tetragonal CrN (I4/mmm), (110) plane strained biaxially by +2% by DFT (LDA) -> magnetic moment per atom 0.00 μB/atom
rhombohedral ZnGaPS (R3m) by r2SCAN+rVV10 -> magnetic moment per atom 0.00 μB/atom
Rb2MoCl4Br2 (I4/mmm) by BEEF-vdW -> magnetic moment per atom 0.22 μB/atom
trigonal BaCePd2As2 (P-3m1) by DFT-r2SCAN -> magnetic moment per atom 0.00 μB/atom
orthorhombic ReFe4 (Fmmm) by DFT-r2SCAN -> magnetic moment per atom 0.00 μB/atom
tetragonal MnFeAl2 (I4/mmm) by DFT-r2SCAN -> magnetic moment per atom 0.00 μB/atom; vs measured: MnFeAl2 (alloy, Pm-3m): saturation moment per atom = 0.44 μB (2 K, SQUID)
tetragonal Ti5Au2Al (I4/mmm) by DFT-r2SCAN -> magnetic moment per atom 0.00 μB/atom
rhombohedral YbFe2O4 (R-3m) by HSE06+D3 (remark: D3 may have made this false) -> magnetic moment per atom 0.14 μB/atom
Co2Rh (Pnma) by DFT-r2SCAN -> magnetic moment per atom 1.61 μB/atom
Bi4Nb10TcTeO36 (P-1) by DFT-r2SCAN (remark: the magnetic order is undecided) -> magnetic moment per atom 0.06 μB/atom
rhombohedral Na2MoBr6 (R-3) by HISS -> magnetic moment per atom 0.22 μB/atom
monoclinic BiMn2GaS6 (P21/m) by DFT-r2SCAN -> magnetic moment per atom 0.00 μB/atom
monoclinic W2O2(PO4)(P2O7) (P21/c) by r2SCAN+U -> magnetic moment per atom 0.00 μB/atom
orthorhombic TlFeBr3(001) (Pnma), slab thickness = 15.1 Å by DFT-r2SCAN -> magnetic moment per atom 0.80 μB/atom
trigonal AgAuV2S4 (P-3m1) by DFT-r2SCAN -> magnetic moment per atom 0.00 μB/atom
tetragonal CsBa2Co2F11 (I-4m2) by r2SCAN+U -> magnetic moment per atom 0.00 μB/atom
monoclinic Y4CoGa (C2/c) by DFT-r2SCAN -> magnetic moment per atom 0.00 μB/atom
orthorhombic YbIrSb (Pnma) by DFT-r2SCAN -> magnetic moment per atom 0.09 μB/atom
tetragonal CoGa2 (P4/mmm) by DFT-r2SCAN -> magnetic moment per atom 0.02 μB/atom
orthorhombic Ba6Sr3Pt (Cmcm) by DFT-r2SCAN -> magnetic moment per atom 0.01 μB/atom
NiSn2F6 (P-3) by r2SCAN+U+rVV10 -> magnetic moment per atom 0.00 μB/atom
tetragonal ordered Hf2.5Ti0.5Ru2 (P4/mmm) by DFT-r2SCAN -> magnetic moment per atom 0.00 μB/atom
AgF2 (I212121) by DFT-r2SCAN -> magnetic moment per atom 0.00 μB/atom
tetragonal Mo6AgC (I4mm) by DFT-r2SCAN (remark: the magnetic order is undecided) -> magnetic moment per atom 0.01 μB/atom